| Crystal | Symmetry | Theory | Volume per atom [Å³ per atom] | lab value |
|---|---|---|---|---|
| KNaAu2O4 | C2/m | r2SCAN | 15 | - |
| magnesium ditantalate | Amm2 | HSE06 | 17 | MgTa2O6 (P42/mnm): volume = 11.38 Å³/atom (diffraction) |
| MgZn3Ge4As8 | P1 | PET-OMat-S (machine-learned potential) | 24 | - |
| Hf8NiPd | P4/mmm | r2SCAN | 20 | - |
| CsLiMgBr4 | P63 | r2SCAN | 38 | - |
| YNiHgSi2 | I-4m2 | SOGGA | 17 | - |
| Nb3VIr4 | P2/m | r2SCAN | 15 | - |
| Ni3Ag | Pmm2 | r2SCAN | 12 | - |